Calculations on zinc-blende mercuric telluride ((110) in-plane biaxial strain of +1.5%) with PBEsol (remark: without LO-TO splitting) yield a highest zone-center phonon frequency of 106 cm-1. As measured, HgTe (zinc blende, F-43m) has a highest zone-centre phonon of 116 cm⁻¹ (film, 1.5 K, resonant Raman scattering).
Calculations on CaCuGeO4·H2O (P21/c) with r²SCAN (remark: without LO-TO splitting) yield a highest zone-center phonon frequency of 3336 cm-1.
Calculations on Au4 Ba1 Sn4 Sr1 (P4mm, No. 99) with PET-OMat-S (machine-learned potential) (remark: without LO-TO splitting) yield a highest zone-center phonon frequency of 157 cm-1.
With HSE06, we obtain for Ni4Zn3Al (I4/mmm) (on the lattice of Pt4Zn3Al) (remark: without LO-TO splitting) a highest zone-center phonon frequency of 237 cm-1.
Calculations on As2 Lu6 P1 Sb3 (C2/m, No. 12) with r²SCAN (remark: without LO-TO splitting) yield a highest zone-center phonon frequency of 260 cm-1.
With HSE06, we obtain for H6 K1 Ru1 Y1 (F-43m, No. 216) (remark: without LO-TO splitting) a highest zone-center phonon frequency of 1825 cm-1.
With r²SCAN, we obtain for Cu1 Se2 Y1 (C2/m, No. 12) (remark: without LO-TO splitting) a highest zone-center phonon frequency of 209 cm-1.
With r²SCAN, we obtain for Er3 F5 O2 (Pnma, No. 62) (remark: without LO-TO splitting) a highest zone-center phonon frequency of 615 cm-1.
With HSE12s, we obtain for Ag1 La5 (P4/mmm, No. 123) ((110) in-plane biaxial strain of +3%) (remark: without LO-TO splitting) a highest zone-center phonon frequency of 95 cm-1.
Calculations on half-Heusler TiPdSn with HSE06 (remark: without LO-TO splitting) yield a highest zone-center phonon frequency of 223 cm-1.
With PBEsol+D3, we obtain for BaSrTe2 (R-3m) (-1.5% uniaxial strain along [11-20]) (remark: without LO-TO splitting) a highest zone-center phonon frequency of 142 cm-1.
Calculations on Cs2RbInF4 (P2/m) with PBEsol (remark: without LO-TO splitting) yield a highest zone-center phonon frequency of 227 cm-1.
Calculations on BaCa2F8 (C2/m) with r²SCAN (remark: has imaginary modes; without LO-TO splitting) yield a highest zone-center phonon frequency of 612 cm-1.
Calculations on Mg5 O7 Zn2 (I4/mmm, No. 139) (5 GPa) with PBEsol (remark: without LO-TO splitting) yield a highest zone-center phonon frequency of 673 cm-1.
With HSE06, we obtain for Pt3Pd4 (R3) (remark: without LO-TO splitting) a highest zone-center phonon frequency of 205 cm-1.
Calculations on Mg1 Pt2 Sc1 Y1 (I-4m2, No. 119) ((001) in-plane biaxial strain of +1%) with r²SCAN (remark: without LO-TO splitting) yield a highest zone-center phonon frequency of 337 cm-1.
Calculations on Fe1 Ge1 Hf1 (P-62m, No. 189) with r²SCAN (remark: without LO-TO splitting) yield a highest zone-center phonon frequency of 270 cm-1.
With r²SCAN, we obtain for Ga2 Ge1 Na2 S6 (Fdd2, No. 43) (remark: without LO-TO splitting) a highest zone-center phonon frequency of 413 cm-1.
Calculations on Sb1 Te1 Y2 (R-3m, No. 166) with PET-OMat-S (machine-learned potential) (remark: without LO-TO splitting) yield a highest zone-center phonon frequency of 172 cm-1.
With PBEsol, we obtain for InAl3P4 (P3m1) (+6.75% shear strain between [0001] and [1-100]) (remark: without LO-TO splitting) a highest zone-center phonon frequency of 449 cm-1.
Calculations on Ni1 Ta1 (P4/mmm, No. 123) with LDA (remark: without LO-TO splitting) yield a highest zone-center phonon frequency of 230 cm-1.
Calculations on Ag3CuCl4 (I-42m) with GFN1-xTB (tight binding) (remark: without LO-TO splitting) yield a highest zone-center phonon frequency of 247 cm-1.
Calculations on ordered In0.5Al0.5P (P-4m2, No. 115) (0.5 GPa) with HSE06 (remark: without LO-TO splitting) yield a highest zone-center phonon frequency of 438 cm-1.
With vdW-DF2, we obtain for Cs1 I3 K2 (P-3m1, No. 164) (remark: without LO-TO splitting) a highest zone-center phonon frequency of 123 cm-1.